First-principles data

r2SCAN predicts that HfCuSi2 (space group P4/nmm) has a computed bandgap energy of 0.00 eV.
rSCAN gives Al$_{3}$In (space group I4/mmm, tetragonal) a D(E) averaged from about 0.4 eV below to about 0.4 eV above E$_{F}$ of 0.396 states/eV per atom and a mixing energy relative to In and Al in the I4/mmm structure of 174.1 meV atom⁻¹.
r2SCAN+rVV10 predicts that EuSO3 (space group P21/m) has a ΔE$_{f}$ of -2.35 eV atom⁻¹.
PBEsol predicts that lithium carbodiimide (space group I4/mmm, tetragonal) (+1% axial strain in the [001] direction) has a hole effective mass m$_{h}$* harmonically averaged over directions of 1.109 mₑ, a G$_{H}$ of 16.76 GPa, a Young's modulus (Voigt–Reuss–Hill average) of 45.32 GPa, a single-crystal elastic constant C11 of 62.63 GPa and a single-crystal elastic constant C12 of 31.02 GPa.
PBE predicts that the Au Σ11(113) GB with Ca solute has a GB energy of 0.024 J m⁻², a work of separation (WoS) of 1.66 J m⁻², a segregation energy of the most weakly bound solute of -0.178 eV and an e$_{GB}$ of 0.681 Å.
PBEsol with the coupling to phonons gives ThHg (space group P4/mmm, tetragonal) a Sommerfeld coefficient of 5.79 mJ/(mol K²).
As measured, RhGe (Pnma) has a volume of 15.01 Å³/atom (diffraction). PBE predicts that B20 RhGe (space group P213) has an atomic volume of 15.1 Å^3/atom.
Experimentally, unstrained ZrN (Fm-3m) has an electron–phonon coupling constant of 0.67. PBEsol predicts that rock salt zirconium mononitride (space group Fm$\bar{3}$m, cubic) (sheared by +2.25% between the [110] and [001] axes) has a λ$_{e}$-ph of 0.690 and a mean free path of electrons at 300 K of 6.109 nm.
r2SCAN+U predicts that Ni$_{2}$Mn$_{3}$O$_{8}$ (space group C2/m, monoclinic) has a volumetric mass density of 5.24 g cm⁻³ and a decomposition energy ΔE$_{d}$ (compound minus competing phases) of 46 meV atom⁻¹.
G0W0 from r2SCAN gives TlBH4 (space group P42/nmc) (start: r²SCAN) a lowest direct QP gap from one-shot GW starting from r2SCAN of 5.99 eV and a G₀W₀/r²SCAN gap difference E$_{g}$(direct) − E$_{g}$(fundamental) of 0.02 eV.
r2SCAN gives delta-titanium dihydride (at p = 3 GPa) a D(E) averaged from about 0.2 eV below to about 0.2 eV above E$_{F}$ of 0.544 states/eV per atom and a ⟨v$_{F}$⟩ of 1.994 10⁵ m/s.
As measured, WO2 (P21/c) has a work function of 4.95 eV. PBE predicts that a (001)-oriented rutile tungsten dioxide surface (4.1 Å slab) has an E$_{vac}$ − E$_{F}$ of 3.19 eV.
PBEsol predicts that Heusler YCu2In (space group Fm-3m) has a single-crystal elastic constant C44 of 50.48 GPa, a Hill-averaged Poisson ratio of 0.308, a longitudinal wave velocity of the polycrystalline aggregate of 4.434 km/s, an aggregate shear-wave velocity V$_{S}$ of 2.336 km/s and a Debye temperature Θ$_{D}$ from the average sound velocity of 299.6 K.
SCAN predicts that a 2D sheet of TlGaSeTe (space group R3m, rhombohedral) (thickness of 2 layers) (remark: doubtful) has a surface ionisation energy of 4.21 eV.
r2SCAN gives CuFeS2 (space group P21/c) a magnetic moment of 0.00 μB per atom.
r2SCAN predicts that NaEuTi$_{2}$O$_{6}$ (space group P1, triclinic) has a volumetric mass density of 5.03 g cm⁻³, a decomposition energy ΔE$_{d}$ (compound minus competing phases) of 38 meV atom⁻¹ and a cohesive energy of 6.08 eV atom⁻¹.
PBEsol+U gives MgCdCo$_{4}$O$_{8}$ (space group F$\bar{4}$3m, cubic) a CBM effective mass of 0.86 mₑ.
r2SCAN gives La$_{5}$Ru$_{2}$ (space group C2/c, monoclinic) an atomic volume of 30.1 Å^3/atom.
WC gives AuGa$_{2}$ (space group Fm$\bar{3}$m, cubic) (at p = 5 GPa) a lowest optical phonon frequency at Γ (imaginary shown as negative) of 162.1 cm-1.
SevenNet-0+D3(BJ) (machine-learned potential) gives rock-salt NaCl (space group Fm-3m) (-0.75% biaxial strain in the (001) plane) a total energy per atom referenced to zero strain of 0.541 meV atom⁻¹ and an average in-plane stress (σ$_{xx}$ + σ$_{yy}$)/2 (tensile > 0) of -0.545 GPa.
r2SCAN gives Ba2Cu2Hg (space group R-3m) an atomic volume of 31.2 Å^3/atom.
As measured, MgGeN2 (Pna21) has a band gap of 4.28 eV (film, optical transmittance). HSE06@PBE predicts that magnesium germanium nitride (space group P3m1, trigonal) ((0001) plane strained biaxially by +0.75%) has a computed E$_{g}$ (direct) of 1.358 eV.
r2SCAN+rVV10 gives Ce$_{4}$B$_{3}$C$_{4}$ (space group P2/m, monoclinic) a magnetic moment of 0.00 μB per atom.
r2SCAN predicts that Si$_{7}$As (space group P$\bar{4}$3m, cubic) has a ΔE$_{f}$ of 0.07 eV atom⁻¹.
PBEsol gives CsK$_{2}$P (space group Fm$\bar{3}$m, cubic) a bulk modulus K of 17 GPa.
PBEsol predicts that NbRu$_{2}$Al (space group P4/mmm, tetragonal) has a lowest optical phonon frequency at Γ (imaginary shown as negative) of 156.9 cm-1, an ab-plane electron-phonon resistivity at 300 K of 10.48 μΩ·cm, a 300 K lattice-scattering resistivity along c of 29.16 μΩ·cm, a λ$_{e}$-ph of 0.272 and a mean free path of electrons at 300 K of 23.07 nm.
When unstrained Ti2AlN (P63/mmc) is measured, the resistivity is 34.3 μΩ cm (300 K, residual resistivity ratio 2.8). r2SCAN gives Ti$_{2}$AlN MAX phase ((0001) plane strained biaxially by +1%) a bulk resistivity at room temperature of 18.2 μΩ·cm.
LDA gives Sr2HfZrO6 (space group I4/m) a CBM effective mass of 0.65 mₑ.
PBEsol gives HfTiSi$_{4}$ (space group F222, orthorhombic) a lowest optical phonon frequency at Γ (imaginary shown as negative) of 160.3 cm-1, a λ$_{e}$-ph of 0.314 and a mean free path of electrons at 300 K of 11.52 nm.
PET-OMat-S (machine-learned potential) predicts that ZrW$_{3}$Al$_{2}$C$_{2}$ (space group P3m1, trigonal) has a lowest optical phonon frequency at Γ (imaginary shown as negative) of 58.36 cm-1.
Experiment gives MnScO3 (hexagonal, LuMnO3 type, P63cm) a density of 4.48 g/cm³ (X-ray). r2SCAN+U+rVV10 gives MnScO$_{3}$ (space group Cc, monoclinic) a volumetric mass density of 4.52 g cm⁻³.
r2SCAN predicts that Ta$_{2}$Ir$_{3}$B$_{5}$ (space group Imm2, orthorhombic) has a magnetic moment of 0.00 μB per atom.